DFT results

According to r2SCAN, Li2OsO5 (Cc) has an enthalpy of formation of -1.47 eV/atom.

At the r2SCAN level, a (100) film of CaIr2GaSi (about 8 Å thick (on the ordered crystal's own axes)) shows an electronic density of states near the Fermi level (within about 0.2 eV) of 0.413 states/eV per atom.

At the r2SCAN level, A15 V3Ge shows a reflectance dip wavelength of 410 nm and a reflectivity at the bottom of the spectral dip of 57 %.

According to r2SCAN, Ge7Si6C (R3m) (at 4 GPa) has a mean atomic volume of 19.1 Å³/atom.

At the r2SCAN level, YMnNi4 (F-43m) shows a mean net atomic charge of Y from Bader analysis of 1.58 e, a mean net atomic charge of Mn from Bader analysis of 0.52 e and a mean net atomic charge of Ni from Bader analysis of -0.52 e.

According to r2SCAN, HfTi2Ru (Immm) has an intraband plasma frequency of 3.77 eV, a v_F,rms of 3.03 ×10⁵ m/s, a product of resistivity and mean free path of 11.4 ×10⁻¹⁶ Ω m², a lowest plasma frequency ω_p of 3.31 eV, a plasma frequency along the direction where it is highest of 4.28 eV and a ρ × λ (best axis) of 8.40 ×10⁻¹⁶ Ω m².

According to r2SCAN, HfCu2P2 (P-3m1) has a mean net atomic charge of Hf from Bader analysis of 1.89 e, a mean net atomic charge of Cu from Bader analysis of 0.29 e and a mean net atomic charge of P from Bader analysis of -1.23 e.

At the r²SCAN+rVV10 shifted to the HSE06 gap level, Na3CeSc3Se8 (R-3m) shows a refractive index extrapolated to infinite wavelength of 2.53, an optical permittivity ε_opt of 6.39, a refractive index n (λ = 589 nm) of 2.85, a long-wavelength Δn of 0.279, a Δn(589 nm) of 0.483 and a direct absorption edge (α = 1 μm⁻¹) of 2.36 eV.

According to r2SCAN, Mg6CdZnO8 (P4/mmm) has a rigidity modulus of 105 GPa, an elastic modulus (E) of 261 GPa, a Poisson's ratio of 0.24, a density of 4.69 g/cc, a B of 165 GPa and a universal anisotropy index A^U of 0.14.

At the r²SCAN + spin-orbit coupling level, electrons in MgOs3B4 (Cmcm) (remark: The undoped crystal's own electrons and holes change the coefficient by 10 μV/K or more up to 10²¹ per cm³ at 300 K, up to 10²¹ at 600 K and up to 10²¹ at 900 K, and the second set's often at heavier doping and lower temperature too. Those values, of which some even have their sign reversed, hang on the overlap, and on giving electrons and holes the same relaxation time. r2SCAN can close a real gap. HSE06 gives these bands no gap) shows a S (900 K, doping 1e+20 cm⁻³) of 1 μV/K and a S (900 K, doping 1e+21 cm⁻³) of 5 μV/K.

According to r2SCAN, Na3IrO4 (Cmmm) has a √⟨u²⟩ per Cartesian component for Na at 0 K of 0.062 angstrom, a √⟨u²⟩ per Cartesian component for Ir at 0 K of 0.026 angstrom and a √⟨u²⟩ per Cartesian component for O at 0 K of 0.053 angstrom.

At the r²SCAN+rVV10 level, hexagonal Pt2Ge(10-10)/CsCl-type TmTl(110) shows a W_sep of 3.22 J/m2, a shortest nearest-neighbor distance across the interface of 2.68 angstrom and a contact potential difference of 1.29 eV.

According to r2SCAN, Zn2GaAl3 (P6_3/mmc) has a Ga NQCC (absolute value) of 11.6 MHz and a highest NQR transition frequency for Ga of 5.80 MHz.

Experimentally, Cu4O3 (I41/amd) has a = 5.837, c = 9.932 Å (paramelaconite). According to B3LYP, Cu4O3 (I41/amd) has an a-axis length of 5.925 angstrom and a unit cell dimension c of 9.912 angstrom.

According to r²SCAN+rVV10, C9H21Bi (Pc) has a minimum C–H interatomic distance of 1.09 angstrom and a minimum C–Bi interatomic distance of 2.30 angstrom.

Measurements on Bi (R-3m) find a linear thermal expansion coefficient of 13.4 10⁻⁶/K (hexagonal, 273 to 373 K), a Grüneisen parameter of 1.1 and a volume of 35.39 Å³/atom (diffraction). At the r²SCAN+rVV10 level, rhombohedral bismuth shows an orientation-averaged linear expansion coefficient α(300 K) of 12.5 ppm/°C, a direction-averaged linear thermal expansivity at 300 K from a full quasi-harmonic calculation of 14.2 ppm/°C, a mean Gruneisen coefficient γ(300 K) of 0.99, a rate of pressure rise with temperature at constant volume at 300 K of 1.1 MPa/K, a volumetric expansion from zero-point vibrations relative to the static lattice of 0.14 % of volume and a V(300 K) of 35.91 Å³/atom.

According to r2SCAN, monoclinic indium niobate (uniaxial [100] strain of +1.6%) has a direction-averaged hole mass m_h (harmonic mean) of 1.942 m_0, an E_strain of 1.356 meV atom⁻¹ and a tension-positive uniaxial stress of 2.417 GPa.

At the PET-OMat-S (machine-learned potential) level, Cs2NiRhS4 (P2/c) ((2,2) superlattice) shows a bulk elastic modulus of 56 GPa.

According to r²SCAN+rVV10, BaPdPO6 (P312) (remark: doubtful: the average over energy may be far from the value at the Fermi level itself, and can even change the other way) has an electronic density of states near the Fermi level (within about 0.2 eV) of 0.548 states/eV per atom.

At the r2SCAN level, Ni9RuAl2 (P4/mmm) shows a bulk elastic modulus of 204 GPa.

According to r²SCAN+rVV10, C18H18CoN4O6 (P-1) has an elastic stiffness C44 of 6.6 GPa, an elastic stiffness C55 of 4.6 GPa, an elastic stiffness C66 of 14.8 GPa, an elastic stiffness C14 of -2.2 GPa, an elastic stiffness C15 of -2.9 GPa and an elastic stiffness C16 of 2.0 GPa.

At the r2SCAN level, Mn3Co4Si (I4/mmm) shows an enthalpy of formation of -0.30 eV/atom.

According to r2SCAN, FeGeOTe (P4/nmm) has a Fe-site μ_spin magnitude (incl. SOC) of 3.43 μB.

According to PBEsol, InScAl3N5 (R3m) (uniaxial [0001] strain of +2.4%) has a static ε_r of 10.9.

At the r2SCAN level, Na3B5O9·H2O (Pca2_1) shows a B/G ratio of 1.73, a compressional wave velocity of 7.13 km/s, a S-wave velocity V_S of 4.07 km/s, a Debye sound velocity v_D of 4.52 km/s, a characteristic Debye temperature Θ of 638 K and a κ_ph,min of 1.9 W/(m·K).

According to r2SCAN, Sc3Mg2In (P4/mmm) has a Sc 3d PDOS at E_F (states/eV/Sc atom) of 1.29, an In 5s PDOS at E_F (states/eV/In atom) of 0.014 and an In 5p PDOS at E_F (states/eV/In atom) of 0.25.

At the Hartree-Fock level, γ-germanium nitride (Fd-3m) (uniaxial [001] strain of +2%) shows a lowest optical phonon frequency at Γ (imaginary shown as negative) of 158.5 cm-1.

According to r²SCAN+U, BaNi(CO3)2 (R-3) has a minimum C–O interatomic distance of 1.29 angstrom, a minimum Ni–O interatomic distance of 2.06 angstrom and a minimum Ba–O interatomic distance of 2.72 angstrom.

At the HSE06 level, a (010) slab of AgCd2GaS4 (Pmn2_1) (top layer Cd2S2, then GaS, from the bulk band edges) shows a surface EA of 4.42 eV.

At the HSE06 level, Rb3Ce3PuS8 (R-3m) shows a calculated min. direct gap of 1.18 eV.

According to r2SCAN, Y2MgS4 (Cmc2_1) has a maximum Pockels coefficient r_max of 2.64 pm/V, a maximum n³r of 40.5 pm/V and a maximum n³r/ε with ε along the applied field of 2.32 pm/V.

According to r2SCAN, Cs2Rb2AuBr3 (Cmmm) (remark: doubtful) has a direction-averaged hole mass m_h (harmonic mean) of 2.348 m_0.